Compound  Space group  System  Theory  Remark  Result  lab value
As1 Ru1 Ta1  F-43m, cubic  -  LDA  -  cell volume per atom 16.8 A^3/atom  -
GdScS3  Pnma  on the r2SCAN structure  LC-ωPBE  -  calculated band-gap energy 7.60 eV  band gap = 2.1 eV (optical band gap)
Br3 Cl1 H3 I2 Li1 Na2  P1, triclinic  -  PBEsol  -  calculated band-gap energy 3.78 eV  -
Au4 Sc1  I4/m, tetragonal  -  PBEsol  -  C33 202.3 GPa; C44 74.52 GPa; Poisson's ratio from the Hill-averaged bulk and shear moduli 0.352; isotropic aggregate V_P 3.745 km/s; aggregate shear-wave velocity V_S 1.791 km/s; θ_D from elastic constants 232.2 K  -
HoCoIn5  P4/mmm  -  r2SCAN  -  bare plasma frequency ω_pl 4.42 eV; RMS Fermi velocity 7.34 ×10⁵ m/s; product of resistivity and mean free path 19.1 ×10⁻¹⁶ Ω m²; minimum unscreened plasma frequency 3.50 eV; max. plasma freq. 4.82 eV; resistivity scaling figure of merit ρλ for the best axis 16.4 ×10⁻¹⁶ Ω m²  -
Co2 In1 U2  P4/mbm, tetragonal  -  r2SCAN  -  density of electronic states at ε_F 1.20 per eV per atom  -
Ba2GaTiS5  Cmc21  -  r2SCAN+rVV10 shifted to the HSE06 gap  -  calculated absorption edge offset above E_g 0.45 eV; E_onset (direct absorption, α = 10/μm) 4.02 eV; direct-transition absorption coefficient α(589 nm) 0.00 per μm; theoretical maximum power conversion efficiency of a 0.5 μm thick solar cell from direct absorption 10.6 %  -
Cu2CrS4  P-42m  -  r2SCAN+rVV10  -  shortest Cr–S bond length 2.12 angstrom; shortest Cu–S bond length 2.25 angstrom  -
As1 Ba1 Pd2 Sn1  I4/mmm, tetragonal  -  r2SCAN  -  electric field gradient V_zz at As 10.0 ×10²¹ V/m²; (V_xx − V_yy)/V_zz at the As site 0.00; size of the As NMR quadrupolar coupling C_Q 75.6 MHz; highest As NQR frequency 37.8 MHz  -
non-crystalline 49.4SnO2·23.5Ga2O3·27.2ZnO  -  -  r2SCAN+rVV10  a learned potential made the glass  dens. 5.882 g/cm³; elastic modulus 118 GPa; mean cationic coordination number ⟨CN⟩ 5.02; average bond distance 1.990 angstrom; formation energy E_f -1.82 eV atom⁻¹  -
Ag4 O1 Se1  P4mm, tetragonal  -  MACE-MPA-0 (machine-learned potential)  without LO-TO splitting  highest optical phonon frequency at Γ 388 cm⁻¹  -
Ba1 Bi2 F12  P-1, triclinic  n-type carriers  HSE06 + SOC  -  S (300 K, doping 1e+18 cm⁻³) -484 μV/K; S (300 K, doping 1e+19 cm⁻³) -288 μV/K; S (300 K, doping 1e+20 cm⁻³) -117 μV/K; S (300 K, doping 1e+21 cm⁻³) -24 μV/K  -
Mg3PtAu2  P4/mmm  -  PBEsol  -  cell volume per atom 16.6 A^3/atom  -
Li1 Lu2 O6 Ru1  C2/m, monoclinic  on the lattice of LiLa2RuO6  PBEsol+DMFT  -  largest screened d-shell local moment in the paramagnetic phase 2.367 Bohr magnetons; maximum instantaneous local moment of a d shell 2.680 Bohr magnetons  -
Co1 Mn1 Si2  P4/mmm, tetragonal  -  r2SCAN  -  electric field gradient V_zz at Mn -0.49 ×10²¹ V/m²; (V_xx − V_yy)/V_zz at the Mn site 0.00; size of the Mn NMR quadrupolar coupling C_Q 3.94 MHz; highest Mn NQR frequency 1.18 MHz; electric field gradient V_zz at Co 2.18 ×10²¹ V/m²; (V_xx − V_yy)/V_zz at the Co site 0.00  -
BiInO4  P2/c  -  HSE06  -  calculated band-gap energy 1.11 eV  -